Calculated properties

1. zircon GdVO₄: r2SCAN+D4 volume 14 Å³ per atom [measured: volume 13.86 Å³/atom (293 K, diffraction)]
2. Ba₃NiO₄ (R3̄c, No. 167): DFT (r2SCAN) volume 18 Å³ per atom
3. Ag2HgGeSe2Te2 (Fmm2): PET-MAD-S 1.6 (machine-learned potential) volume 29 Å³ per atom
4. ZnSiPSb (Cc), +0.75% biaxial strain in the (001) plane: PBEsol+D3(BJ) volume 22 Å³ per atom
5. Cd₄SnTe₅ (I4/mmm, No. 139): DFT (PBEsol) volume 28 Å³ per atom
6. orthorhombic CsPbBr₃ (Pnma, No. 62): revPBE+D3 volume 41 Å³ per atom [measured: volume 39.66 Å³/atom (293 K, diffraction)]
7. SrLaSi₄ (I4̄m2, No. 119): DFT (r2SCAN) volume 22 Å³ per atom
8. MgTiPtGa (F4̄3m, No. 216): DFT (r2SCAN) volume 16 Å³ per atom
9. ScPdAuSn (F-43m): hybrid DFT (HSE06) volume 18 Å³ per atom
10. BaPdPtGe₂ (I4̄m2, No. 119): DFT (r2SCAN) volume 22 Å³ per atom
11. Ta₄Nb₃ (P6/mmm, No. 191): PET-MAD-S 1.6 (machine-learned potential) volume 18 Å³ per atom
12. Hf₂Ge (I4/mcm, No. 140), [110] axis strained uniaxially by +3%: DFT (PBEsol) volume 19 Å³ per atom